barium indium phosphide Ba7In2P2 [No. 65] by r²SCAN → theoretical band-gap energy 0.00 eV
CdHg2STe2 [No. 21] by LDA → theoretical band-gap energy 0.00 eV
magnesium iron iridium oxide MgFeIrO6 [No. 163] by HSE06 → theoretical band-gap energy 0.00 eV
NbNF2 [No. 14] by r2SCAN+rVV10 → theoretical band-gap energy 2.33 eV
strontium cerium plutonium nitride Sr2CePuN4 [No. 10] by HSE06 → theoretical band-gap energy 1.35 eV
scandium copper oxide Sc3CuO6 [No. 2] by PBEsol+SOC → theoretical band-gap energy 0.74 eV
zinc manganese indium fluoride ZnMnIn2F6 [No. 225] by HSE06 → theoretical band-gap energy 3.71 eV
plumbous oxide(010) surface [No. 19], 8.2 Å film by r²SCAN → theoretical band-gap energy 2.42 eV [observed: bulk PbO (α-PbO litharge, tetragonal, P4/nmm): band gap = 1.92 eV]
defect chalcopyrite CdAl2Se4 [I-4], +0.8% biaxial strain in the (001) plane by r2SCAN+D3(BJ) → theoretical band-gap energy 2.59 eV [observed: unstrained CdAl2Se4 (I-4): band gap = 3.07 eV (single crystal, 85 K, transmittance and reflectance)]
molybdenum(III) sulfide [No. 11] by HSE06 → theoretical band-gap energy 0.00 eV
MgIr2CoC [P4/mmm] by HSE03 → theoretical band-gap energy 0.00 eV
strontium indium nitride Sr4In2N [No. 141] by r²SCAN → theoretical band-gap energy 0.00 eV
pseudobrookite magnesium dititanate, on the r2SCAN structure by DD-RSH-CAM → theoretical band-gap energy 5.93 eV [observed: band gap = 3.6 eV (298 K)]
MoGa31Sn8Sb16Te8 [No. 8] by HSE06 → theoretical band-gap energy 0.48 eV
C14H12BrClN2O4 [No. 4] by HSE06 → theoretical band-gap energy 3.86 eV
TiPt8 [I4/mmm] by rev-vdW-DF2 → theoretical band-gap energy 0.00 eV
Ca2AlVO6 [C2/m] by HSE06 → theoretical band-gap energy 2.80 eV
actinium copper chloride AcCuCl4 [No. 88] by HSE06 → theoretical band-gap energy 4.51 eV
Al2SSe2 [No. 109] by rev-vdW-DF2 → theoretical band-gap energy 2.58 eV
strontium lead oxide Sr3PbO4 [No. 107] by rVV10 → theoretical band-gap energy 2.24 eV
Au4Ge4BiSb3 [P3m1] by HSE06 → theoretical band-gap energy 0.00 eV
germanium disulphide [No. 14] by HSE06+D3(BJ) → theoretical band-gap energy 3.31 eV [observed: GeS2 (phase not stated): band gap = 3.4 eV]
La2CdB10O19 [No. 5] by HSE06 → theoretical band-gap energy 6.66 eV
C25H25BrO5 [No. 1] by HSE06 → theoretical band-gap energy 4.18 eV
CoPtNiSi3 [Pmm2] by mBEEF → theoretical band-gap energy 0.00 eV
ordered Cu3Ta0.5Nb0.5Te4 [No. 115] by HSE06 → theoretical band-gap energy 1.62 eV
ordered Sc0.3In0.1Ga0.2Al0.4N [No. 5] by DD-RSH-CAM → theoretical band-gap energy 4.20 eV
B5PAs3Sb [No. 160], +3% biaxial strain in the (10-10) plane by PBEsol → theoretical band-gap energy 0.00 eV
lanthanum oxide La4O [No. 221], -2.4% biaxial strain in the (110) plane, other dimensions held by HSE06 → theoretical band-gap energy 0.00 eV
Pb8NiSi6O21 [No. 167] by HSE06 → theoretical band-gap energy 4.34 eV
cesium sodium chromium fluoride Cs2NaCrF6 [No. 225] by GW (G₀W₀@r2SCAN) → theoretical band-gap energy 7.05 eV
zirconium chromium silicide Zr2CrSi2 [No. 12] by r²SCAN → theoretical band-gap energy 0.00 eV